With r2SCAN meta-GGA, we obtain for spinel ZnGa2O4 (Fd-3m, #227) (-1.5% strain along the [111] axis, no transverse cell relaxation) a static dielectric constant of 10.2. When unstrained ZnGa2O4 (Fd-3m) is measured, the static permittivity is 10.5 (microwave Hakki-Coleman resonator).
Calculations on half-Heusler TiPtSn (F-43m) with r2SCAN meta-GGA yield a static dielectric constant of 23.9.
Calculations on SrMg2Sb2 (P-3m1) with r²SCAN and r²SCAN+rVV10 yield a static dielectric constant of 13.6.
Calculations on CsBaSrO6I (R3, #146) with r2SCAN meta-GGA (remark: doubtful) yield a static dielectric constant of 11.2.
Calculations on spinel CoCr2O4 with PBE+U yield a static dielectric constant of 11.0.
Calculations on CaPdPt2O6 (Cmmm) with r2SCAN meta-GGA yield a static dielectric constant of 12.9.
With r²SCAN and r²SCAN+rVV10, we obtain for ordered Mg0.125Cd0.875Te (F-43m, #216) a static dielectric constant of 9.9.
With r2SCAN meta-GGA, we obtain for LaAgP4O12 (P21/c) a static dielectric constant of 7.2.
Calculations on half-Heusler YAuSn with r2SCAN meta-GGA yield a static dielectric constant of 20.4.
With DFT (PBEsol), we obtain for Ba2TeH2 (P-3m1, #164) (at a pressure of 8 GPa) a static dielectric constant of 10.0.
Calculations on BaGaAlTe4 (P4/nbm, #125) with r²SCAN+D3(BJ)-ATM yield a static dielectric constant of 10.1.
With DFT (PBEsol), we obtain for LaInO3 (P6_3/mmc, #194) a static dielectric constant of 23.0. When LaInO3 (perovskite, Pnma) is measured, the static permittivity is 39.
With r2SCAN meta-GGA, we obtain for rhombohedral ScF3 (R-3c, #167) a static dielectric constant of 7.5.
With HSE06 hybrid DFT, we obtain for ErFeO3 orthoferrite a static dielectric constant of 25.7.
With r2SCAN meta-GGA, we obtain for half-Heusler ScRhTe a static dielectric constant of 20.3.
Calculations on AgAlGe2O6 (C2/c, #15) with r2SCAN meta-GGA yield a static dielectric constant of 7.5.